In the lab, FeSO4·H2O (C2/c) shows a highest zone-centre phonon of 3391 cm⁻¹ (powder, 295 K, FTIR transmission in KBr). At the r²SCAN+U level, szomolnokite (FeSO4·H2O) (remark: without LO-TO splitting) shows a highest Γ-point phonon frequency of 3429 cm⁻¹.
At the r2SCAN level, Ca2Cu3AgAl4 (space group P-4m2) shows a D(EF) of 0.48 per eV per atom.
According to r2SCAN, Pb_Ge in Co2SrGeP (space group I4mm, no. 107) (1 in 5) has an energy of substitution of 1.3 eV.
According to r2SCAN, ZnPd7P2 (space group I4/mmm, no. 139) has an elastic stiffness C11 of 240 GPa, an elastic stiffness C12 of 154 GPa, an elastic stiffness C13 of 127 GPa, an elastic stiffness C33 of 250 GPa, an elastic stiffness C44 of 44.1 GPa and an elastic stiffness C66 of 72.4 GPa.
According to DD-RSH-CAM, Nb_Ga in gallium niobate (space group C2/m, no. 12) has a trap level Et − Ev (2+/+) of 4.47 eV, a trap depth Ec − Et (2+/+) of 2.03 eV, a trap level Et − Ev (+/0) of 5.14 eV, a trap depth Ec − Et (+/0) of 1.37 eV, a trap level Et − Ev (0/-) of 5.60 eV and a trap depth Ec − Et (0/-) of 0.90 eV.
At the RPBE level, a (100)-oriented Sc2CO surface (space group I41/amd, no. 141) (remark: on (100), N next to Sc, H to C and Sc) shows a dissociative adsorption barrier of gas-phase NH3 (RPBE) of 0.14 eV, a DFT-RPBE NH3 dissociation barrier relative to the adsorbed molecule of 0.60 eV and a DFT-RPBE transition state energy for dissociative chemisorption of NH3 of 0.14 eV.
At the HISS level, Pd_Rh (next to 6 Sc and 2 Zr) in Rh6ZrSc5 (space group C2/m, no. 12) (1 in 18) shows a density of states within about 0.4 eV of the Fermi energy of 0.365 states/eV per atom.
According to PBEsol, Au2CuNi8 (space group C2/m, no. 12) has a calculated density of 11.96 g cm⁻³, a mean nearest-neighbour (NN) spacing of 2.469 Å, a lattice constant a of 8.064 Å, a b of 3.589 Å, a c-axis lattice parameter of 9.205 Å and an angle β between the conventional lattice vectors a and c of 105.0 °.
According to r2SCAN, ordered Mg0.8Zn0.2Cu (space group P4/mmm, no. 123) has a formation enthalpy of -0.1 eV/atom.
At the r2SCAN level, NaFeGaH6 (space group P312) shows a ΔE_hull of 49 meV/atom, a crystal binding energy relative to isolated atoms of 2.58 eV/atom and a calculated density of 3.17 g cm⁻³.
At the r2SCAN level, Sr5B3O9Cl (space group C2221, no. 20) shows a wavenumber of the most intense Raman band of 920 cm⁻¹, a percentage contribution of the strongest mode to the total integrated Raman intensity of 18, a scattering efficiency of the strongest Raman-active phonon of 15 ×10⁻⁹ per cm per sr, a Raman scattering efficiency dS/dΩ summed over all modes of 81 ×10⁻⁹ per cm per sr and an average ion-clamped dielectric constant of 2.93.
According to r²SCAN+rVV10 with HSE06 band edges, the SiO2(001) [P41212]/LaP(100) [Fm-3m] interface has a valence-band offset (SiO2 minus LaP) of -3.85 eV and a conduction-band offset (SiO2 minus LaP) of 3.63 eV.
At the r²SCAN+D3(BJ) level, ordered GaSe0.375S0.625 (space group P1, no. 1) shows a lattice constant a of 3.646 Å, a b of 6.314 Å and a c-axis lattice parameter of 16.19 Å.
According to r2SCAN, SnCa2N (space group Cmcm, no. 63) has a reflectivity at 450 nm of 38 %, a reflectivity at 550 nm of 49 %, a reflectivity at 633 nm of 51 % and a reflectivity at 650 nm of 51 %.
At the r2SCAN level, Mg3B7O13F boracite shows an rms thermal displacement of Mg atoms parallel to c at 298 K of 0.075 Å, a Mg RMS displacement ⊥ c at 298 K of 0.072 Å, an rms thermal displacement of B atoms parallel to c at 298 K of 0.064 Å, a B RMS displacement ⊥ c at 298 K of 0.059 Å, an rms thermal displacement of O atoms parallel to c at 298 K of 0.068 Å and an O RMS displacement ⊥ c at 298 K of 0.063 Å.
According to HISS, Al2Cd3Te6 (space group R3, no. 146) (on the lattice of Zn3Al2Te6) has a calculated electronic band gap of 2.5 eV.
According to LDA, CoTiGe (space group P-62m, no. 189) has a volume per atom of 13 Å³/atom.
According to r²SCAN+rVV10, chromium hexafluoride (space group R-3, no. 148) has a lowest ω_opt(Γ) (< 0 if imaginary) of 104.5 cm⁻¹.
According to r2SCAN, BiK3O3 (space group I-43m, no. 217) has a bulk modulus B of 29 GPa.
According to r2SCAN, Sn2GaPd4Ca (space group R-3m, no. 166) has an absorption cross section per unit volume of a small sphere in water from 400 to 700 nm of 29 μm²/μm³ and an absorption cross section per unit volume of a small sphere in water from 700 to 1350 nm of 5.0 μm²/μm³.
According to r2SCAN, GaAg4 (space group I4/m, no. 87) has a bulk modulus B of 98 GPa.
At the r²SCAN+rVV10 shifted to the HSE06 gap level, Ca3InAs3 (space group Pnma) shows a calculated optical absorption onset relative to Eg of 0.16 eV, a photon energy hν at the 10 per micron onset of direct absorption of 2.36 eV, a direct-transition absorption coefficient α(589 nm) of 4.2 per μm and a limiting efficiency of a 0.5-micrometre-thick solar cell based on the direct absorption spectrum of 27.2 %.
According to r²SCAN+rVV10, AuCoTe4 (space group P2/m, no. 10) has a first-neighbor distance r(Co–Te) of 2.56 Å and a first-neighbor distance r(Au–Te) of 2.70 Å.
According to PET-OMat-S (machine-learned potential), ZnHf2N (space group P63/mmc, no. 194) (at 1.5 GPa) has a lowest ω_opt(Γ) (< 0 if imaginary) of 40.12 cm⁻¹.